With DFT (r2SCAN), we obtain for orthorhombic barium gallium aluminum silicide (Ba3GaAlSi2) (Imm2, no. 44) an energy above the convex hull of 0.0 meV/atom, an E_coh of 3.64 eV atom⁻¹, a DOS at the Fermi level of 0.36 per eV per atom, a Sommerfeld parameter γ from the bare DOS at EF of 6.02 mJ/(mol K²) and a mass per unit volume of 4.31 g/cm³.

With r2SCAN+U, we obtain for hexagonal cobalt manganese oxide (Co3MnO8) (P63mc, no. 186) a Cv (T = 50 K) of 11 J/(mol K), a Cv (T = 100 K) of 47 J/(mol K), a Cv (T = 200 K) of 139 J/(mol K), a Cv (T = 298 K) of 202 J/(mol K), a Cv (T = 600 K) of 269 J/(mol K) and a Cv (T = 1000 K) of 288 J/(mol K).

Calculations on a (100)-oriented slab of chromium diphosphide (CrP2) (about 7 Å thick, with W for the outermost Cr) with PBEsol+DMFT yield an electronic specific heat coefficient Cel/T of 2.808 mJ/(mol K²).

Calculations on V8Ag (I4/mmm) with PBEsol+DMFT yield an electronic specific heat coefficient Cel/T of 31.599 mJ/(mol K²).

Calculations on cubic potassium aluminum antimonide (K8AlSb4) (Fd-3m, no. 227) with r2SCAN+rVV10 yield an energy above the convex hull of 29 meV/atom, an E_coh of 2.26 eV atom⁻¹, a DOS at the Fermi level of 1.04 per eV per atom, a Sommerfeld parameter γ from the bare DOS at EF of 32.0 mJ/(mol K²), a mass per unit volume of 2.65 g/cm³ and a formation energy with SOC of -0.552 eV atom⁻¹.

With PBEsol+DMFT, we obtain for cubic nickel monosilicide (NiSi) (P213, no. 198) (on the lattice of NiGe) an electronic specific heat coefficient Cel/T of 1.548 mJ/(mol K²). In the lab, unstrained NiSi (Pnma) shows a Sommerfeld coefficient of 1.73 mJ/(mol K²).

Calculations on orthorhombic La-Mg-Ir-Ag compound La2Mg4IrAg (Amm2, no. 38) with DFT (r2SCAN) yield an energy above the convex hull of 9 meV/atom, an E_coh of 3.45 eV atom⁻¹, a DOS at the Fermi level of 0.50 per eV per atom, a Sommerfeld parameter γ from the bare DOS at EF of 9.44 mJ/(mol K²), a mass per unit volume of 5.83 g/cm³ and a formation energy with SOC of -0.358 eV atom⁻¹.

With DFT (r2SCAN), we obtain for tetragonal U-Ir-In compound U2Ir2In (P4/mbm, no. 127) an energy above the convex hull of 0.0 meV/atom, an E_coh of 6.14 eV atom⁻¹, a DOS at the Fermi level of 1.00 per eV per atom, a Sommerfeld parameter γ from the bare DOS at EF of 11.75 mJ/(mol K²), a mass per unit volume of 15.3 g/cm³ and a formation energy with SOC of -0.655 eV atom⁻¹.

Calculations on amorphous Cu56Y21Si15Al8 with DFT (r2SCAN) (remark: a learned potential made the glass) yield a vibrational contribution to the entropy at 300 K of 4.10 k_B per atom and an energy of zero-point motion of 31.9 meV/atom.

Calculations on orthorhombic Zr-Rh-Ir compound Zr2Rh3Ir3 (Pmmm, no. 47) with DFT (r2SCAN) yield an energy above the convex hull of 0.0 meV/atom, an E_coh of 6.91 eV atom⁻¹, a DOS at the Fermi level of 0.70 per eV per atom, a Sommerfeld parameter γ from the bare DOS at EF of 13.12 mJ/(mol K²), a mass per unit volume of 14.46 g/cm³ and a formation energy with SOC of -0.770 eV atom⁻¹.

With DFT (r2SCAN), we obtain for Cu2GaAlSe4 (I-4) a Cv (T = 50 K) of 63.2 J/(mol K), a Cv (T = 100 K) of 124.8 J/(mol K), a Cv (T = 200 K) of 172.0 J/(mol K), a Cv (T = 298 K) of 186.4 J/(mol K), a Cv (T = 600 K) of 196.0 J/(mol K) and a Cv (T = 1000 K) of 198.4 J/(mol K).

With DFT (r2SCAN), we obtain for orthorhombic strontium gallium silicide (Sr4Ga3Si) (Pmm2, no. 25) an energy above the convex hull of 24 meV/atom, an E_coh of 3.05 eV atom⁻¹, a DOS at the Fermi level of 0.71 per eV per atom, a Sommerfeld parameter γ from the bare DOS at EF of 13.44 mJ/(mol K²) and a mass per unit volume of 4.02 g/cm³.

Calculations on tetragonal Hf4CO (I41md, no. 109) with DFT (r2SCAN) yield an energy above the convex hull of 69 meV/atom, an E_coh of 7.27 eV atom⁻¹, a DOS at the Fermi level of 0.29 per eV per atom, a Sommerfeld parameter γ from the bare DOS at EF of 4.02 mJ/(mol K²), a mass per unit volume of 13.04 g/cm³ and a formation energy with SOC of -1.289 eV atom⁻¹.

With DFT (r2SCAN), we obtain for rhombohedral Ni-Cu-Sn compound Ni2CuSn4 (R-3m, no. 166) an energy above the convex hull of 13 meV/atom, an E_coh of 3.87 eV atom⁻¹, a DOS at the Fermi level of 0.33 per eV per atom, a Sommerfeld parameter γ from the bare DOS at EF of 5.46 mJ/(mol K²), a mass per unit volume of 8.35 g/cm³ and a formation energy with SOC of -0.115 eV atom⁻¹.

With DFT (r2SCAN), we obtain for orthorhombic calcium zirconium sulfide (Ca2ZrS4) (Pbam, no. 55) a Cv (T = 50 K) of 35.7 J/(mol K), a Cv (T = 100 K) of 93.1 J/(mol K), a Cv (T = 200 K) of 144.9 J/(mol K), a Cv (T = 298 K) of 160.3 J/(mol K), a Cv (T = 600 K) of 170.8 J/(mol K) and a Cv (T = 1000 K) of 172.9 J/(mol K).

Calculations on Cs4USe5 (I4) with r2SCAN+rVV10 yield a Cv (T = 50 K) of 153 J/(mol K), a Cv (T = 100 K) of 210 J/(mol K), a Cv (T = 200 K) of 238 J/(mol K), a Cv (T = 298 K) of 244 J/(mol K), a Cv (T = 600 K) of 248 J/(mol K) and a Cv (T = 1000 K) of 249 J/(mol K).